First-principles data

According to r2SCAN, Ca3Ag2Cl8 [C2/m] has a magnetic moment of 0.00 μB per atom. At the r2SCAN level, Ir₈Ru [I4/mmm] shows an elastic stiffness constant C11 of 724 GPa, an elastic stiffness constant C12 of 157 GPa, an elastic stiffness constant C13 of 246 GPa, an elastic stiffness constant C33 of 636 GPa, an elastic stiffness constant C44 of 285 GPa and an elastic stiffness constant C66 of 194 GPa. In experiments on Al4C5Zr2 (R3m), the volume is 11.86 Å³/atom (diffraction). At the r2SCAN level, Al₄C₅Zr₂ [R3̄m] shows an average volume per atom of 12.0 Å^3/atom. At the r2SCAN level, RuIn4 [Im-3m] shows a real dielectric function ε1(633 nm) of 24 and an Im(ε) at 633 nm of 18. According to r2SCAN, LaNi2SiH [Cmcm] has an average volume per atom of 13.7 Å^3/atom. According to LDA, LiNaO₂Zn [P3m1] has an average volume per atom of 10.2 Å^3/atom. At the r2SCAN level, monoclinic Ca₂Nb₂O₇ (remark: signs depend on the cell's orientation) shows a r22^el of 1.35 pm/V, a r32^el of 0.19 pm/V, a r61^el of 0.40 pm/V, a r12^el of 0.38 pm/V, a r43^el of 0.18 pm/V and a r41^el of 0.00 pm/V. According to r²SCAN+D3(BJ), Se₄VZr [P2/m] has an electronic DOS in a window of about ±0.4 eV centered on the Fermi energy of 0.436 states/eV per atom, a spin polarisation of the electronic states near the Fermi level of 70.48 % and a largest single-site spin moment (m_max) of 1.454 μB. According to r²SCAN+SOC, O₁₄P₄Rh₂Sr [P1̄] has an intrinsic σ/τ along the most conductive axis at 900 K of 0.00028 ×10¹⁸ per Ω m s, an undoped electrical conductivity normalised by relaxation time τ (second principal axis, 900 K) of 0.00011 ×10¹⁸ per Ω m s and a smallest principal value of intrinsic σ/τ at 900 K of 3.7e-05 ×10¹⁸ per Ω m s. According to r2SCAN, CaF₇TlZr [Cmcm] has an electron effective mass mn* (density of states) of 2.0 m_0, an electron effective density of states (Nc) at 300 K of 7.3e+19 cm^-3, a ΔE to next CB of 0.24 eV, a mh* of 6.7 m_0, a density-of-states mass md* for holes of 7.9 m_0 and an effective valence band density of states (300 K) of 5.5e+20 cm^-3. According to r²SCAN+rVV10, cubic InSb(110)/tetragonal ZnSnSb₂(110) has an ideal work of separation of 1.20 J/m², a shortest interatomic distance across the interface of 2.60 Å and an interface dipole energy of -0.18 eV. At the r2SCAN level, LaAuZnGa2 [I-4m2] shows a maximum ρλ over the transport axes of 15.5 ×10⁻¹⁶ Ω m². At the HSE06 level, a B_Si center in Al₂Ca₃O₁₂Si₃ [Ia3̄d] shows a donor level (+1/0) above Ev of 1.53 eV, a donor level (+1/0) below Ec of 5.54 eV, an acceptor level (0/-1) above Ev of 1.73 eV and an acceptor level (0/-1) below Ec of 5.34 eV. According to HSE06, F on Te's site in HgZn3Te4 [Pmn21] (site 2a at 0 0.82 0.86) has a transition level (+1/-1) above Ev of 0.85 eV and a transition level (+1/-1) below Ec of 0.79 eV. At the HSE06 level, CaCu₄P₂ [R3̄m] shows an electronic DOS in a window of about ±0.2 eV centered on the Fermi energy of 0.105 states/eV per atom. At the r²SCAN+rVV10 level, Pm-3m Ti3AlC(100) on Fm-3m Co2MnGe(100) shows a work of separation W_sep of 6.05 J/m², a shortest interatomic distance across the interface of 1.94 Å and a work function of Ti₃AlC minus that of Co₂MnGe of 0.141 eV. According to r2SCAN, the As 3d core level of CuPt-ordered AlAs₂Ga (reference: arsenic, in space group 166) has a VBM-referenced binding energy (BE) of 40.19 eV, a core-level binding energy shift of -1.51 eV, a core-level shift excluding final-state screening of -1.95 eV and a final-state relaxation component of ΔBE of 0.44 eV. According to PBEsol, Cu₃Nb [I4/mmm] has a compression modulus of 188 GPa. At the r²SCAN+rVV10 level, Cs4RuO4 [C2/m] shows a root mean square displacement (RMSD) of O along the crystallographic a axis at 298 K of 0.181 Å, a square root of the b-axis mean-square displacement of O at 298 K of 0.121 Å and a r.m.s. amplitude of thermal vibration of O along the c-axis at T = 298 K of 0.169 Å. According to r²SCAN+U shifted to the HSE06 gap, F₆FrMnV [Imma] has a long-wavelength limit of the optical refractive index n∞ of 1.53, an electronic dielectric constant of 2.34, an index of refraction n for 589 nm light of 1.54, a long-wavelength birefringence of 0.031, an optical birefringence at 589 nm of 0.035 and an Abbe number (νd) of 51. At the r2SCAN level, CrNi₉Ti₂ [P4/mmm] shows a volume magnetization μ0M of 0.22 T and a DOS spin polarization at EF of 89 %. At the HSE06 level, GeLi₄MnO₆ [C2] (temperature: 300) (remark: without scattering by spins) shows a largest eigenvalue of the κl tensor at 300 K (HSE06 + BTE) of 7.73 W m-1 K-1, a mean phonon thermal conductivity κph at 300 K for isotopically pure material (Boltzmann transport, HSE06) of 6.61 W m-1 K-1, an a-axis lattice thermal conductivity at 300 K (BTE, HSE06) of 7.71 W m-1 K-1, a κ_lat along the b axis at 300 K from the phonon Boltzmann equation in HSE06 of 7.16 W m-1 K-1 and a BTE-predicted c-direction phonon thermal conductivity κph at 300 K in HSE06 of 4.95 W m-1 K-1. At the PBEsol+DMFT at 600 K with a fixed double counting level, FeLi₂N₂ [Ibam] (double counting: fixed, bands: pbesol, kelvin: 600) shows a share of the density of states projected onto magnetic ions at the poorer gap edge in dynamical mean-field theory (0 if there is no gap or a wide band sets it) of 0.00 %. According to r²SCAN with HSE06 band edges, interstitial Li in Cs3ZnH5 [I4/mcm] (in equilibrium with the phases into which the crystal would decompose) (remark: further charges may be stable) has a defect formation energy E^f for a mid-gap Fermi level of 0.60 eV. According to HSE06+SOC, holes in AlMnSi [I4mm] has a Seebeck coefficient at 600 K and a carrier concentration of 1e+18 cm⁻³ of 736 μV K⁻¹, a Seebeck coefficient at 600 K and a carrier concentration of 1e+19 cm⁻³ of 538 μV K⁻¹, a Seebeck coefficient at 600 K and a carrier concentration of 1e+20 cm⁻³ of 341 μV K⁻¹ and a Seebeck coefficient at 600 K and a carrier concentration of 1e+21 cm⁻³ of 162 μV K⁻¹. As measured, unstrained AgCNS (Pnnm) has a volume of 20.16 Å³/atom (diffraction). At the r2SCAN level, AgCNS [Pnnm] (+1.5% biaxial strain in the (001) plane) shows an average volume per atom of 20.4 Å^3/atom. At the PBEsol level, MgRh₂Zn [Fm3̄m] shows a bulk resistivity at room temperature of 6.7 μΩ·cm. According to HSE06+SOC, In0.1875Ga0.8125P/GaP on Al0.4375Ga0.5625P(001) has a conduction band offset (GaP relative to In₀.₁₈₇₅Ga₀.₈₁₂₅P) of 0.018 eV, a valence band offset (In₀.₁₈₇₅Ga₀.₈₁₂₅P relative to GaP) of 0.072 eV, a calculated band gap Eg of In₀.₁₈₇₅Ga₀.₈₁₂₅P of 2.097 eV and a calculated band gap Eg of GaP of 2.187 eV. According to PET-OMat-S (machine-learned potential), Al₄GePt [P4/mmm] has an average volume per atom of 18.2 Å^3/atom. In experiments on S3Sb4Se3 (alloy, Pnma), the band gap is 1.33 eV (nanostructure, optical absorption). According to r²SCAN+rVV10, S₃Sb₄Se₃ [P2₁/m] has a calculated electronic band gap of 1.17 eV. At the PBEsol level, Ga4AlAs2P3 [Imm2] (remark: without LO-TO splitting) shows an ω_max(Γ) of 424 cm^-1. At the PET-OMat-S (machine-learned potential) level, AlC₃MoNb₂ [R3m] shows a softest optical mode frequency at q = 0 (negative if unstable) of 44.24 cm^-1.